{"compound": "Pt2TeIBr", "space_group": "Imm2, #44", "method": "r2SCAN+D4", "ρ [g cm⁻³]": 8.40, "energy above the convex hull of competing phases [meV/atom]": 39}
{"compound": "barium aluminate", "space_group": "R3, #146", "experimental value": "BaAl2O4 (P63): formation enthalpy = -557.88 kcal/mol (298 K)", "method": "r2SCAN meta-GGA", "E_form [eV per atom]": -3.26}
{"compound": "YBiO2Br2", "space_group": "P4mm", "method": "r2SCAN meta-GGA", "highest Γ-point phonon frequency without LO–TO splitting [cm-1]": 505, "frequency ω of the phonon with the highest Raman intensity [cm-1]": 113, "absolute Raman efficiency of the dominant line at wavenumbers greater than 50 cm⁻¹ [10⁻⁹ per cm and steradian]": 415.2, "total Raman scattering efficiency above 50 cm⁻¹ (excluding LO modes) [10⁻⁹ per cm and steradian]": 1091.2, "area of the strongest Raman peak normalized to the total area above 50 cm⁻¹ (LO phonons omitted) [%]": 38}
{"compound": "PbTl2GeI6", "space_group": "R3, #146", "method": "optB86b-vdW", "E_form [eV per atom]": -0.49}
{"compound": "FeZn4O5", "space_group": "Aem2, #39", "method": "r2SCAN+U", "ρ [g cm⁻³]": 5.32, "energy above the convex hull of competing phases [meV/atom]": 66}
{"compound": "ordered In0.5Ga0.5S", "system": "free-standing 2D crystal, 2L, θ = 0°, S-over-hollow registry", "method": "PET-OMAD-S+D3(BJ) (machine-learned potential)", "binding energy per unit area between the two layers [J m⁻²]": 0.442}
{"compound": "2H-silicon carbide", "system": "(11-20)-plane biaxial strain: -1.6%", "experimental value": "unstrained SiC (P63mc): volume = 10.34 Å³/atom (diffraction)", "method": "DFT (PBEsol)", "volume [Å³ per atom]": 10.1}
{"compound": "TiV2S4", "space_group": "Pmna", "method": "r2SCAN meta-GGA", "ρ [g cm⁻³]": 3.94, "energy above the convex hull of competing phases [meV/atom]": 22, "E_coh per atom [eV per atom]": 5.10}
{"compound": "tungsten trioxide", "space_group": "P21/m, #11", "method": "r2SCAN+D4", "area-normalized exfoliation energy [meV Å⁻²]": 21.2}
{"compound": "Na2HgMoF4", "space_group": "I4/m", "system": "element: Mo", "method": "r2SCAN+U+V (U and V by linear response)", "energy gap at the r²SCAN+U+V level [eV]": 2.48}
{"compound": "CuAlO2", "space_group": "Pna21", "system": "+3% biaxial strain in the (010) plane, other dimensions held", "experimental value": "unstrained CuAlO2 (delafossite 3R, R-3m): hole mass = 0.9 m_e (single crystal, in the basal plane, 300 K, ARPES)", "method": "WC", "remark": "doubtful", "directionally averaged hole effective mass (harmonic mean) [m_0]": 6.088}
{"compound": "ScBiPo3", "space_group": "C2/m", "method": "r2SCAN+rVV10", "computed band gap [eV]": 0.44}
{"compound": "NaIr2O6", "space_group": "P-31m", "method": "r2SCAN meta-GGA", "net magnetic moment μ [Bohr magnetons per atom]": 0.00}
{"compound": "ordered RbI0.75Br0.25", "space_group": "Pm-3m, #221", "method": "a learned potential, quasi-harmonic to first order, on a structure that the potential relaxed and DFT didn't", "αL (directional avg., 300 K, ML potential) [10⁻⁶/K]": 33.6, "Grüneisen parameter γ at room temperature (MLIP)": 1.49, "thermal pressure coefficient at room temperature from a machine-learning potential [MPa/K]": 1.32, "a-axis CTE at room temperature (MLIP) [10⁻⁶/K]": 33.6, "coefficient of thermal expansion in the b direction at room temperature calculated with a machine learning interatomic potential [10⁻⁶/K]": 33.6, "αc (300 K, MLIP) [10⁻⁶/K]": 33.6}
{"compound": "ordered InTe0.5Se0.5", "system": "free-standing 2D crystal, bilayer, 0° twist, Se atop Te", "method": "SevenNet-l3i5+D3(BJ) (machine-learned potential)", "binding energy per unit area between the two layers [J m⁻²]": 0.158}
{"compound": "LiMg2P2", "space_group": "I4/mmm", "method": "DFT (PBEsol)", "remark": "doubtful: the cell is unstable against strain in DFT", "elastic stiffness constant C11 [GPa]": 87.50, "elastic stiffness constant C12 [GPa]": 21.04, "elastic stiffness constant C13 [GPa]": 43.85, "elastic stiffness constant C33 [GPa]": 59.06, "elastic stiffness constant C44 [GPa]": -34.81}